Simulation summary

C20H16Cl6N4O4 in P-1, no. 2 / r2SCAN+rVV10 / average QTAIM atomic volume of C: 9.0 Å^3 / average QTAIM atomic volume of H: 5.3 Å^3 / average QTAIM atomic volume of O: 16.5 Å^3 / average QTAIM atomic volume of N: 13.6 Å^3 / average QTAIM atomic volume of Cl: 30.7 Å^3
Zn2NF in I-42d, no. 122 / r2SCAN / splitting of the top two valence bands: 0.00 eV
β-PtO2 in Pnnm, N on O's site / r2SCAN with HSE06 band edges / charge-state transition level (+1/0) referenced to the VBM: 0.77 eV / charge-state transition level (+1/0) under the CBM: 1.27 eV / charge-state transition level (0/-1) referenced to the VBM: 1.94 eV / charge-state transition level (0/-1) under the CBM: 0.10 eV
PbCuY3S7 in P63, no. 173 / HSE06 / lowest ω_opt(Γ) (< 0 if imaginary): 43.40 1/cm
InZrSc3 in C2/m, no. 12 / r2SCAN / unsigned quadrupole coupling constant (QCC) of In: 186 MHz / position of the highest-frequency peak in the indium NQR spectrum: 30.4 MHz
Zn3GaAl in P63mc / r2SCAN / unscreened intraband plasma energy: 9.15 eV / minimum unscreened ħω_p over polarizations: 8.73 eV / lowest plasmon frequency: 13.71 eV / plasmonic quality factor −ε1/ε2 at 633 nm: 2.8 / fraction of incident sunlight absorbed by an opaque specimen: 10 % / T_vis of a 10 nm film: 10 %
Mn5Fe in Cmmm / MACE-MPA-0 (machine-learned potential) / Debye temperature ΘD from the average sound velocity: 433.8 K
Rb4Hf2O2F10 in Pnnm, no. 58 / r2SCAN+rVV10 / theoretical density: 5.43 g cm⁻³ / energy relative to the most stable decomposition products: 28 meV per atom / cohesive energy: 5.17 eV per atom
ZrSbSe in Immm / r2SCAN+rVV10 / cell volume per atom: 23.3 Å³ per atom
Sn2SrBr6 in C2/m, no. 12, (2 0 1) facet, atoms: as cut / DD-RSH-CAM, as a correction to r2SCAN+rVV10 / E_vac − E_VBM (DD-RSH-CAM): 7.92 eV / surface DD-RSH-CAM electron affinity: 3.67 eV
HfBaSi3O9 in P-6c2, no. 188, lanthanum incorporated on the barium sublattice (LaBa) / r2SCAN with HSE06 band edges / number of unpaired electrons in the +1 charge state: 0.00 / number of unpaired electrons in the 0 charge state: 1
CuAl0.5Ga0.5Te2 in I-42d, random alloy / r2SCAN+rVV10 / enthalpy of formation: -0.36 eV per atom
AlAu4 in P213, no. 198 / r2SCAN / main component Vzz of the EFG tensor at Al: 0.17 ×10²¹ V/m² / Al quadrupolar asymmetry parameter ηQ: 0.00 / unsigned quadrupole coupling constant (QCC) of Al: 0.615 MHz / position of the highest-frequency peak in the aluminum NQR spectrum: 0.185 MHz
ZrBa2Se2S2 in I4/mmm, no. 139, electron carriers / HSE06 + SOC / 900 K Seebeck coefficient when doped to 1e+18 carriers per cubic centimeter: -528 μV/K / 900 K Seebeck coefficient when doped to 1e+19 carriers per cubic centimeter: -345 μV/K / 900 K Seebeck coefficient when doped to 1e+20 carriers per cubic centimeter: -150 μV/K
AlZn2Ru in Immm, no. 71 / r2SCAN / unscreened intraband plasma energy: 4.21 eV / minimum unscreened ħω_p over polarizations: 2.93 eV / lowest plasmon frequency: 17.49 eV / interband threshold energy Eib: 0.47 eV / fraction of incident sunlight absorbed by an opaque specimen: 53 % / T_vis of a 10 nm film: 27 %
V3MgO9 in C2/c, no. 15 / HSE06 / high-frequency relative permittivity: 4.12 / index of refraction: 2.03 / birefringence: 0.558 / normal-incidence reflectivity from ε∞: 0.116 / electronic polarizability αe: 25.2 Å³ per formula unit
Sr3SbBO3 in P63/mmc, no. 194, lanthanum incorporated on the strontium sublattice (LaSr), 2b position, fractional coordinates 0, 0, 0.25, optimal growth conditions for forming the defect / r2SCAN with HSE06 band edges (remark: further charges may be stable) / charge-state +1 formation energy (EF at the VB maximum): -1.19 eV / charge-state -1 formation energy (EF at the VB maximum): 4.42 eV
MgSe2O5 in Pbcn, no. 60, electron carriers / r2SCAN + SOC / 300 K Seebeck coefficient when doped to 1e+18 carriers per cubic centimeter: -532 μV/K / 300 K Seebeck coefficient when doped to 1e+19 carriers per cubic centimeter: -335 μV/K / 300 K Seebeck coefficient when doped to 1e+20 carriers per cubic centimeter: -152 μV/K / 300 K Seebeck coefficient when doped to 1e+21 carriers per cubic centimeter: -29 μV/K
tetragonal VLaO4 in I41/amd, no. 141 / r2SCAN / B0: 115 GPa; vs expt.: VLaO4 (I41/amd): bulk modulus 93 GPa (nanostructure, high-pressure XRD)
Cu4Sb in I4/m, no. 87 / r2SCAN / hyperbolic bandwidth: 0.00 eV / ⟨ε2^inter⟩ (800–2500 nm): 31
Cu3PS4 in Pmn21, no. 31 / LDA / lattice parameter along the a axis: 7.087 Å / unit cell dimension b: 6.176 Å / lattice parameter c: 5.932 Å; vs expt.: a = 7.282, b = 6.339, c = 6.075 Å (diffraction, on the paper's own axes)
AuGa2 on GaAs(001) / r2SCAN / interface energy E_int: 0.686 J m-2
ordered Mg0.4Zn0.6Se in I-4m2, no. 119, (1 0 0) facet, 8.1 Å thick layer / WC / VBM depth below vacuum: 5.93 eV
WVAlO6 in P-31c, no. 163 / r2SCAN+U shifted to the HSE06 gap / computed absorption onset energy minus bandgap: 0.24 eV / lowest photon energy with direct absorption coefficient α_dir ≥ 10 μm⁻¹: 3.45 eV / direct absorption coefficient at 589 nm: 0.00 per μm / ideal PCE at 0.5 μm absorber thickness (direct transitions only): 5.4 %